Q: What does DFT (PBEsol) give for a niobium atom occupying a tungsten lattice site in tetragonal W$_2$B [I4/mcm, #140] (1/16 substitution)?
A: The near-Fermi-level density of states (DOS, window half-width ≈ 0.4 eV) is 0.536 states/eV per atom.

Q: What does hybrid DFT (HSE06) give for a neutral gold vacancy defect in orthorhombic AuV$_2$S$_4$ [Imm2, #44] (35 atoms/cell)?
A: The near-Fermi-level density of states (DOS, window half-width ≈ 0.4 eV) is 0.418 states/eV per atom.

Q: What does mTASK give for a neutral selenium-on-tellurium antisite defect (site 1 of 2) in trigonal Hf$_4$SSe$_5$Te$_2$ [P3m1, #156] (36 atoms/cell)?
A: The near-Fermi-level density of states (DOS, window half-width ≈ 0.4 eV) is 0.079 states/eV per atom.

Q: What does hybrid DFT (HSE06) give for a zirconium atom occupying a lanthanum lattice site in tetragonal PdIrLaAs$_2$ [P4/nmm, #129] (1/8 substitution)?
A: The near-Fermi-level density of states (DOS, window half-width ≈ 0.4 eV) is 0.305 states/eV per atom.

Q: What does hybrid DFT (HSE06) give for a rhodium atom occupying a hafnium lattice site (15-fold site) in hexagonal Hf$_5$Si$_3$ [P6$_3$/mcm, #193] (1/20 substitution)?
A: The near-Fermi-level density of states (DOS, window half-width ≈ 0.4 eV) is 0.392 states/eV per atom.

Task: estimate the DFT (PBEsol) result for a neutral tin vacancy defect in tetragonal SnTiMg$_2$ [P4/mmm, #123] (32 atoms/cell).
Answer: near-Fermi-level density of states (DOS, window half-width ≈ 0.4 eV) 0.666 states/eV per atom

Q: What does DFT (r2SCAN) give for Pb4Fe3O8Cl [P4/mmm] (at 6 GPa)?
A: The near-Fermi-level density of states (DOS, window half-width ≈ 0.4 eV) is 0.182 states/eV per atom, the spin polarization around the Fermi energy is -59.12 % and the largest on-site spin moment is 4.082 μB.
Measurements on Pb4Fe3O8Cl (P4/mmm) find an ordered moment of 3.94 μB (for Fe, at 10 K, by neutron diffraction, on a powder).

Q: What does DFT-LDA give for P substituting for Se (next to 6 La) in La4YSe5 [I4/mmm] (1 in 25)?
A: The near-Fermi-level density of states (DOS, window half-width ≈ 0.4 eV) is 0.501 states/eV per atom.

Q: What does DFT-LDA give for a neutral S interstitial in Rh3S8 [R-3] (33-atom cell)?
A: The near-Fermi-level density of states (DOS, window half-width ≈ 0.4 eV) is 0.380 states/eV per atom.

Task: estimate the HSE12s result for monoclinic GaIn$_2$Sb$_3$ [C2/c, #15].
Answer: near-Fermi-level density of states (DOS, window half-width ≈ 0.4 eV) 0.514 states/eV per atom

Q: What does DFT (r2SCAN) give for cubic HfB$_{12}$ [Fm$\bar{3}$m, #225]?
A: The near-Fermi-level density of states (DOS, window half-width ≈ 0.4 eV) is 0.093 states/eV per atom.

Q: What does MS-PBEl give for an antimony atom occupying an arsenic lattice site in orthorhombic AlGaNAs [P222$_1$, #17] (1/8 substitution)?
A: The near-Fermi-level density of states (DOS, window half-width ≈ 0.4 eV) is 0.152 states/eV per atom.

Task: estimate the r2SCAN+rVV10 result for a selenium atom occupying a nitrogen lattice site in WC-type WN (1/18 substitution).
Answer: near-Fermi-level density of states (DOS, window half-width ≈ 0.4 eV) 0.478 states/eV per atom

Q: What does DFT-LDA give for cubic RhZrMg$_2$ [F$\bar{4}$3m, #216]?
A: The near-Fermi-level density of states (DOS, window half-width ≈ 0.4 eV) is 0.860 states/eV per atom.

Task: estimate the DFT (PBEsol) result for majindeite (Mo$_3$Mg$_2$O$_8$) (remark: doubtful: this method may have relaxed the cell to another structure than the given one).
Answer: near-Fermi-level density of states (DOS, window half-width ≈ 0.4 eV) 0.078 states/eV per atom

Q: What does DFT (r2SCAN) give for monoclinic WNiSe$_4$ [P2/c, #13] (-0.75% [100] uniaxial strain)?
A: The near-Fermi-level density of states (DOS, window half-width ≈ 0.4 eV) is 0.627 states/eV per atom, the strain energy is 0.267 meV atom⁻¹ and the uniaxial normal stress (compression negative) is -0.613 GPa.